DFT results

With HSE, we obtain for Cs₂AgIrCl₆ (cesium silver iridium chloride) (Fm-3m) an E$_f$ of -1.26 eV atom⁻¹.
Calculations on tetragonal Y-Al compound Y$_3$Al$_2$ (I4/mcm) with r²SCAN yield an E$_f$ of -0.40 eV atom⁻¹. Measurements on Y3Al2 (P42/mnm) find a formation enthalpy of -234.4 kJ/mol (Calvet calorimetry).
With r²SCAN, we obtain for LiBaInF6 (P-31c) an E$_f$ of -3.35 eV atom⁻¹.
Calculations on Rb2WAs2O9 (P-1) with r²SCAN yield an E$_f$ of -1.87 eV atom⁻¹.
Calculations on monoclinic Eu-Pt compound Eu$_4$Pt (P2/m) with PET-OMat-S (machine-learned potential) yield an E$_f$ of -0.46 eV atom⁻¹.
Calculations on monoclinic indium gallium telluride InGaTe$_3$ (Cc) with r²SCAN yield an E$_f$ of -0.43 eV atom⁻¹.
With r2SCAN+D3(BJ), we obtain for TeOCl2 (Pca21) (remark: doubtful: it relaxed to a cell whose proportions differ from the given one's by over 8%) an E$_f$ of -0.87 eV atom⁻¹.
Calculations on trigonal barium ruthenium platinum oxide BaRuPtO$_6$ (P$\bar{3}$1m) with TM (remark: doubtful: it includes the strain energy of another functional's geometry) yield an E$_f$ of -1.27 eV atom⁻¹.